Calculations on ScGaAl2N4 (#111) (+3.6% (001) biaxial strain) with MACE-MPA-0 (machine-learned potential) yield an energy relative to the unstrained cell of 19.76 meV/atom and a mean in-plane stress, positive in tension of 7.014 GPa.
Calculations on Sc4CSb2 (I4/mmm) (no spin) with DFT-r2SCAN yield a formation energy of -1.0 eV/atom.
With DFT-r2SCAN, we obtain for CaMn2As2 (#164) a largest atomic moment of 4.05 μB, a magnetisation of 0.00 T and a lead of parallel spins over the best other order of -329 meV per magnetic atom.
Calculations on Cu2PdI4 (#2) (nonmagnetic calculation) with HSE06+D3 yield a calculated least direct gap of 1.25 eV and a density of 6.34 g/cm³.
Calculations on rock-salt SrSe (#225) (-1.5% (001) biaxial strain) with DFT-PBEsol (remark: without LO-TO splitting) yield a highest zone-center phonon of 152 cm-1. As measured, unstrained SrSe (Fm-3m) has a zone-centre TO phonon of 141 cm⁻¹.
With DFT-PBE, we obtain for Hf2CuAl (P4/mmm) a lowest optical phonon at the zone centre (negative if imaginary) of 78.98 cm⁻¹.
With DFT-r2SCAN, we obtain for Cs2PbF4 (Aea2) a magnetic moment of 0.0 μB/atom.
Calculations on α′-Ag3In (pressurized to 2.5 GPa) with PET-OMAD-S (machine-learned potential) yield a volume of 17 Å³/atom. In the lab, Ag3In (Pm-3m) at ambient pressure shows a volume of 17.79 Å³/atom (diffraction).
With DFT-HSE06, we obtain for TlAlMo2O8 (P-3m1) a calculated band gap of 5.2 eV.
Calculations on ThGeS3 (#62) with DFT-HSE06 yield a calculated band gap of 2.3 eV.
With DFT-r2SCAN, we obtain for PbTa2O6 (#162) a calculated smallest direct gap of 3.474 eV.
Calculations on W2GeSi (#187) with PET-MAD-S 1.6 (machine-learned potential) yield a bulk modulus of 218 GPa.
With r2SCAN+U, we obtain for MoOF (#31) a density of 5.58 g/cm³ and an energy above competing phases of 46 meV/atom.
Calculations on SmCo2Be2 (#12) with DFT-r2SCAN yield a density of 6.89 g/cm³, an energy above competing phases of 166 meV/atom and a states at Fermi level of 0.44 per eV per atom.
With HSE06@PBE, we obtain for rutile SnO2 (-2% uniaxial strain parallel to [001]) a calculated smallest direct gap of 2.864 eV. Experimentally, unstrained SnO2 (rutile, P42/mnm) has a band gap of 3.8 eV (powder, UV-vis-NIR diffuse reflectance).
Calculations on Hg2Sb4O5Br4 (#14) with r2SCAN with independent particles and HSE06's gap, at long wavelengths yield a long-wave birefringence by independent particles of 0.251 and a long-wave refractive index by independent particles of 2.15.